r2SCAN+rVV10 gives an In(110)/CdAs₂O₆(101̄2) junction (remark: this method failed a lab check: work of separation) a W_sep of 1.43 J/m².
r2SCAN+rVV10 predicts that CaLaTe₂ (P4/mmm, no. 123) has a density of states at the Fermi level of 0.37 per eV per atom.
r²SCAN gives Cu₂Ge₃O₈ (C2/m, no. 12) an average volume per atom of 10.3 A^3/atom.
r2SCAN with HSE06 band edges predicts that a native arsenic interstitial (Asᵢ) in LaAsO₄ (lanthanum arsenate) (I4₁/a, no. 88) (in the growth environment that most promotes this defect) has a formation energy at the VBM for charge state +5 of -6.58 eV, a formation energy at the VBM for charge state +4 of -5.55 eV, a formation energy at the VBM for charge state +3 of -4.32 eV, a formation energy at the VBM for charge state +2 of -0.99 eV, a formation energy at the VBM for charge state +1 of 1.30 eV and a formation energy at the VBM for charge state 0 of 5.79 eV.
r²SCAN gives kyawthuite (bismuth antimonate) (C2/c, no. 15) an energy above the convex hull of 0.0 meV/atom, an E_coh per atom of 4.21 eV per atom, a volumetric mass density of 8.31 g/cm3 and a ΔH_f (incl. SOC) of -1.429 eV per atom.
GGA-PBEsol gives a neutral gold-on-hafnium antisite defect (AuHf) (10-fold site) in Hf₃Au₅ (P4/mmm, no. 123) (supercell of 32 atoms, under gold-rich conditions) a defect formation energy of 0.14 eV.
r²SCAN predicts that Ca4PdIn3 (P4/mmm) has a mean atoms-in-molecules (AIM) charge on Ca of 1.31 e, a mean atoms-in-molecules (AIM) charge on Pd of -1.52 e and a mean atoms-in-molecules (AIM) charge on In of -1.24 e.
r²SCAN predicts that Zr₂Ti₃Ni₄ (P2₁/c, no. 14) has a ΔE_f of -0.34 eV per atom.
r²SCAN gives the CdS(0001)/Ba interface an interface energy E_int of -4.77 J/m².
r²SCAN predicts that MnPtCu₄ (C2/m, no. 12) has a density of states at the Fermi level of 0.34 per eV per atom.
r²SCAN predicts that FeCo₂ (P3̄m1, no. 164) has a ΔE_f of -0.12 eV per atom.
rev-vdW-DF2 predicts that SeOCl₂ (P2₁/m, no. 11) has a calculated E_gap of 2.60 eV.
r2SCAN+rVV10 predicts that C₅H₉LuN₂O₈ (C222₁, no. 20) has a m*_h,∥c of 2.6 m_0, a b-axis hole effective mass of 13 m_0 and an effective mass of holes in the a direction of 18 m_0.
r²SCAN predicts that Ti3Co2Ni (P-3m1) has a density of states at the Fermi level of 0.66 per eV per atom.
r²SCAN predicts that hexagonal rhenium diboride has an elastic constant C66 of 258 GPa. Experiment gives ReB2 (P63/mmc) a C66 of 241 GPa (hexagonal ReB2 type, 295 K, resonant ultrasound spectroscopy).
r2SCAN+D3(BJ) gives CTe₂ (carbon ditelluride) (Pbcn, no. 60) (P = 1 GPa) (remark: without LO-TO splitting) a highest optical phonon frequency at Γ of 1128 cm^-1.